Calculated properties

Formula	Symmetry	Case	Theory	Remark	Result	expt.
Ti4TaCo3	P4/mmm	+1.6% uniaxial strain along [110], other dimensions held	EAM (force field)	-	lowest optical phonon frequency at Γ (imaginary shown as negative) 74.25 cm-1	-
hexagonal CsDyS₂	P6₃/mmc	holes	r2SCAN+SOC	-	peak τ-scaled power factor σS²/τ at 300 K 7.8 ×10¹⁰ W/(m K² s); peak τ-scaled power factor σS²/τ at 600 K 21 ×10¹⁰ W/(m K² s); peak τ-scaled power factor σS²/τ at 900 K 37 ×10¹⁰ W/(m K² s)	-
SnBi2Se	P21/m	-	r2SCAN+rVV10	-	formation energy per atom -0.15 eV/atom	-
cubic V	Im3̄m	-	r2SCAN	-	atomic volume 13.3 Å³ per atom	volume 13.89 Å³/atom (diffraction)
orthorhombic NdPd₃H₄	Imm2	-	r2SCAN+rVV10	4f moments left out	magnetization M 0.00 μ_B/atom	-
MgCr2O4	Fd-3m	-	Boltzmann equation in the hybrid HSE06	-	mean relative phonon linewidth at 300 K (HSE06) 0.4 %	-
VIr5	Cmmm	(100) surface, 3.8 Å film	PBEsol	-	WF 5.35 eV	-
orthorhombic BaCo₂Ga₂	Fddd	-	r2SCAN	-	n(Ga 4p) per atom summed over filled states 2.5; gallium 4p band centre (filled states only, Fermi level at zero) -2.23 eV	-
hexagonal Y₂Au₂GeSi	P6̄m2	-	r2SCAN	-	ε2^inter(3 eV) 8.7; ε2^inter(5 eV) 9.9	-
amorphous Al60Hf28Si12 oxynitride with 44% N	-	-	r2SCAN+rVV10	a learned potential made the glass; this method failed its lab check; its conductivities tend to be low	kAF (T = 600 K) 1.17 W/(m·K)	-
Rh3Ir	I4/mmm	-	PBEsol+DMFT	-	long-time d-shell moment in the paramagnet (maximum over sites) 0.128 μB; highest instantaneous on-site magnetic moment of the d electrons 1.311 μB; quasiparticle mass enhancement factor m*/mb 1.162	-
D024 ZrPd₃	-	-	PBEsol	-	electronic density of states near the Fermi level (within about 0.4 eV) 0.194 states/eV per atom	-